{"compound": "WSeS", "space_group": "P-6m2", "system": "(0001) surface, ending in S over W, from the bulk band edges", "method": "HSE06 hybrid DFT", "surface electron affinity [eV]": 4.18}
{"compound": "orthorhombic La4BiAs3", "space_group": "Pmmm", "method": "r²SCAN+rVV10", "solar energy absorption of an opaque layer [%]": 64, "luminous transmittance T_lum for a 10 nm thin film [%]": 46, "width of the hyperbolic frequency range [eV]": 0.00, "average interband dielectric loss factor ε″ over the 800–2500 nm band": 10}
{"compound": "orthorhombic calcium ferrite", "space_group": "Cmcm", "method": "r²SCAN+U shifted to the HSE06 gap", "refractive index na at 589 nm": 2.36, "refractive index along the b axis at 589 nm": 2.30, "refractive index nc at 589 nm": 2.31}
{"compound": "orthorhombic In5As3S3", "space_group": "Pmm2", "method": "Boltzmann equation in r²SCAN", "r2SCAN BTE coherent share of κ_lat at 300 K [%]": 1.61, "max/min LTC anisotropy at 300 K (DFT-r2SCAN + BTE)": 2.69, "r2SCAN BTE phonon thermal conductivity κph in the direction of poorest heat conduction at 300 K [W m⁻¹ K⁻¹]": 2.76, "⟨Γ/ω⟩ (phonon BTE, r2SCAN, 300 K) [%]": 1.72, "lattice thermal conductivity (κxx + κyy + κzz)/3 at 300 K in r2SCAN [W m⁻¹ K⁻¹]": 5}
{"compound": "monoclinic Na4CeO4", "space_group": "C2/m", "method": "HSE06 hybrid DFT", "calculated energy gap [eV]": 3.82}
{"compound": "tetragonal TaNiIrPt", "space_group": "I-4m2", "method": "r2SCAN meta-GGA", "reflectance at 450 nm [%]": 56, "reflectance at 550 nm [%]": 49, "reflectance at 633 nm [%]": 50, "reflectance at 650 nm [%]": 49}
{"compound": "zincochromite (zinc chromite)", "method": "r²SCAN+D3", "formation energy from the elements [eV/atom]": -2.29, "measured": "formation enthalpy -1539 kJ/mol (third-law analysis of published high-temperature equilibria)"}
{"compound": "ZrCuZn11", "space_group": "C2/m", "method": "r2SCAN meta-GGA", "electronic density of states at the Fermi level N(EF) [per eV per atom]": 0.19}
{"compound": "rhombohedral Ba3Co8Rh2O17", "space_group": "R-3m", "method": "r2SCAN meta-GGA", "magnetization M [μB per atom]": 0.13}
{"compound": "cubic Nb6RuZn", "space_group": "Pm-3", "method": "r2SCAN meta-GGA", "real dielectric function ε1(633 nm)": -14, "Im(ε) at 633 nm": 35}
{"compound": "tetragonal Y2AlSn2", "space_group": "P4/mbm", "method": "r2SCAN meta-GGA", "imaginary part of the interband dielectric function at 3 eV": 15, "imaginary part of the interband dielectric function at 5 eV": 7.1}
{"compound": "TiGeTe6", "space_group": "C2/m", "method": "r²SCAN+rVV10", "energy above hull (E_hull) [meV/atom]": 0.0, "E_coh [eV/atom]": 3.34, "ρ_calc [g/cc]": 6.18, "heat of formation with spin-orbit effects included [eV/atom]": -0.336, "measured": "TiGeTe6 (monoclinic): density 6.39 g/cm³ (single crystal, 113 K, X-ray density)"}
{"compound": "monoclinic YAg2Au8", "space_group": "C2/m", "method": "r2SCAN meta-GGA", "imaginary part of the interband dielectric function at 0.5 eV": 86, "imaginary part of the interband dielectric function at 0.75 eV": 74, "imaginary part of the interband dielectric function at 1 eV": 53, "imaginary part of the interband dielectric function at 1.25 eV": 38, "imaginary part of the interband dielectric function at 1.5 eV": 28, "imaginary part of the interband dielectric function at 2 eV": 13}
{"compound": "Ti5TaAu2", "space_group": "P-4m2", "method": "DFT-LDA", "N(E) within ~0.2 eV of EF [states/eV per atom]": 0.763}
{"compound": "trigonal PbHgNpCl6", "space_group": "P-31c", "method": "r²SCAN+rVV10", "effective density of states at the valence band edge at 300 K [cm^-3]": 1.2e+20, "VB1–VB2 splitting in the spin channel of the VBM [eV]": 0.00, "energy distance to the opposite-spin VBM [eV]": 0.05}
{"compound": "triclinic GaSe2", "space_group": "P1", "method": "r²SCAN+SOC", "remark": "The undoped crystal's own electrons and holes change the coefficient by 10 μV/K or more up to 10¹⁸ per cm³ at 900 K, and the second set's often at heavier doping and lower temperature too. Those values hang on the gap, and on giving electrons and holes the same relaxation time. r2SCAN usually makes a gap too narrow. HSE06 gives these bands a gap of 1.57 eV", "Seebeck coefficient along the most conductive principal axis at 600 K without doping [μV/K]": -846, "Seebeck coefficient along the most conductive principal axis at 900 K without doping [μV/K]": -622, "intrinsic thermopower along the second most conductive direction at 600 K [μV/K]": 71, "intrinsic thermopower along the second most conductive direction at 900 K [μV/K]": 98, "intrinsic thermopower along the third most conductive direction at 600 K [μV/K]": -595, "intrinsic thermopower along the third most conductive direction at 900 K [μV/K]": -443}
{"compound": "Sc6CoP2", "space_group": "P-62m", "method": "r2SCAN meta-GGA", "bulk modulus B0 [GPa]": 91}
{"compound": "hexagonal PaSi2", "space_group": "P6/mmm", "method": "r2SCAN meta-GGA", "free-carrier plasma frequency [eV]": 4.76, "rms Fermi velocity ⟨v_F²⟩^(1/2) [×10⁵ m/s]": 4.18, "product of resistivity and mean free path [×10⁻¹⁶ Ω m²]": 9.70, "ħω_p,min [eV]": 3.59, "maximum plasma frequency [eV]": 5.25, "ρ × λ (best axis) [×10⁻¹⁶ Ω m²]": 8.17}
{"compound": "monoclinic Mg5CdO6(131) slab", "space_group": "C2/m", "system": "O-terminated, with Mg5CdO4 beneath, from the bulk band edges", "method": "r2SCAN meta-GGA", "surface IP [eV]": 4.92}
{"compound": "chalcopyrite ZnSnP2", "space_group": "I-42d", "method": "MS2", "calculated widest gap in the density of states around EF [eV]": 1.262, "calculated HOMO-LUMO gap [eV]": 1.262, "measured": "band gap 1.45 eV (chalcopyrite)"}
{"compound": "CsCoFeO4", "space_group": "Pna21", "method": "HSE06 hybrid DFT", "average volume per atom [Å^3/atom]": 18.5}
{"compound": "monoclinic CuTaO3", "space_group": "C2/m", "method": "r²SCAN shifted to the HSE06 gap", "photon energy at which the direct absorption coefficient reaches 1 μm⁻¹ [eV]": 2.93, "calculated onset energy in excess of the band gap Eg [eV]": 0.05, "coefficient of direct absorption for 589 nm light [per μm]": 0.00, "ideal solar cell efficiency η (thickness L = 0.5 μm, direct absorption) [%]": 4.9}
{"compound": "trigonal AcRhPuO6", "space_group": "P312", "method": "r²SCAN+U", "absolute local spin moment on Rh including SOC [μB]": 0.16, "absolute local spin moment on Pu including SOC [μB]": 2.25, "total spin moment (SOC included) [μB per formula unit]": 1.92}
{"compound": "rhombohedral ordered RbAu3Sn0.5Ge0.5", "space_group": "R3m", "method": "SevenNet-0 (machine-learned potential)", "formation energy from the elements [eV/atom]": -0.28}